1. 4H-CdBr2: r2SCAN+rVV10 elastic stiffness C11 52.5 GPa, elastic stiffness C12 20.6 GPa, elastic stiffness C13 10.4 GPa, elastic stiffness C33 23.8 GPa, elastic stiffness C44 6.2 GPa
2. Cu2HgGeTe2Se2 (C2), at 300 K: r2SCAN+rVV10 lattice thermal conductivity (κl) along [100] 1.7 W/m-K, b-direction phonon thermal conductivity kph 1.9 W/m-K, lattice thermal conductivity along [001] 1.9 W/m-K
3. RbKAs2S4 (C2): r2SCAN+rVV10 zz component of the Rb electric-field-gradient tensor in its principal axis system 4.24 ×10²¹ V/m², asymmetry parameter of the electric field gradient at Rb 0.30, Rb quadrupolar coupling magnitude 13.7 MHz, highest zero-field quadrupole resonance frequency of the Rb nuclei 6.94 MHz, zz component of the K electric-field-gradient tensor in its principal axis system 1.46 ×10²¹ V/m², asymmetry parameter of the electric field gradient at K 0.27
4. Ac5Bi2O10Cl (C2/m): r²SCAN zz component of the Bi electric-field-gradient tensor in its principal axis system -42.9 ×10²¹ V/m², asymmetry parameter of the electric field gradient at Bi 0.29, Bi quadrupolar coupling magnitude 437 MHz, highest zero-field quadrupole resonance frequency of the Bi nuclei 72.4 MHz, zz component of the Cl electric-field-gradient tensor in its principal axis system 2.42 ×10²¹ V/m², asymmetry parameter of the electric field gradient at Cl 0.05
5. orthorhombic CoP2 (Pnnm, no. 58): r²SCAN Co 3d projected DOS at the Fermi level (states/eV per Co atom) 0.45, P 3p projected DOS at the Fermi level (states/eV per P atom) 0.17
6. ZrTiGe2O8 (I-4), +2.4% biaxial strain in the (001) plane: PBEsol average volume per atom 10.2 A^3/atom
7. trigonal K3LuV2O8 (P-3m1, no. 164): r²SCAN ab-plane effective electron mass 1.5 m0, me* along c 3.6 m0
8. rhombohedral Nd2Fe15Al2 (R-3m, no. 166), (10-11) facet: r²SCAN E_surf 1.74 J/m^2
9. rhombohedral NaSr3Be3(BO3)3F4 (R3m, no. 160): r²SCAN maximum phonon frequency 1385 1/cm, highest longitudinal-optic mode frequency at the Brillouin zone centre 1385 1/cm, average phonon frequency ⟨ω⟩ 488 1/cm, Debye temp. (from avg. phonon frequency) 936 K, maximum phonon gap 216 1/cm, ZPE 90.7 meV/atom
10. triclinic Ba2P2O7 (P1, no. 1): r²SCAN enthalpy of formation -2.95 eV atom⁻¹
11. MoTe2 on PtSTe: HSE06 with r2SCAN's spin-orbit shift calculated bandgap of PtSTe 1.23 eV, calculated bandgap of MoTe2 1.37 eV
12. LaVO4 (P21/c): r²SCAN bulk modulus B0 105 GPa; vs experiment: bulk modulus = 106 GPa (equation of state)
13. monoclinic K2Sc2SnS6 (C2/m, no. 12): r2SCAN+rVV10 rms atomic displacement of potassium per Cartesian direction at 0 K 0.063 Å, rms atomic displacement of scandium per Cartesian direction at 0 K 0.049 Å, rms atomic displacement of tin per Cartesian direction at 0 K 0.038 Å, rms atomic displacement of sulfur per Cartesian direction at 0 K 0.052 Å
14. CuFeCr4Se8 (F-43m), at 300 K: r²SCAN median phonon mean free path for heat conduction 150 nm, median group velocity vg of the heat carriers 2.4 km/s, median phonon scattering time for heat-carrying modes 36 ps
15. BaThBr6 (Pmma), Ba on Th's site: r2SCAN+rVV10 with HSE06 band edges (remark: further charges may be stable) 0–0 transition energy for electron capture starting from charge state -1 2.88 eV, reorganization energy for electron capture by the q = -1 defect 0.90 eV, ⟨ħω⟩ (e⁻ capture, initial q = -1) 19 meV, S (Huang–Rhys, lower bound) for e⁻ capture at q = -1 47.1, classical activation energy for non-radiative electron capture by a centre of charge -1 1.10 eV, emission peak energy for radiative electron capture in charge state -1 1.98 eV
16. trigonal La2PH3 (P-3m1, no. 164): r2SCAN shifted to the HSE06 gap calculated absorption onset relative to the band gap 0.49 eV, direct absorption onset at α = 10 μm⁻¹ 2.27 eV, absorption coefficient at 589 nm from direct transitions 3.4 per μm, ideal solar conversion efficiency of a 0.5 micron thick PV cell without phonon-assisted absorption 16.0 %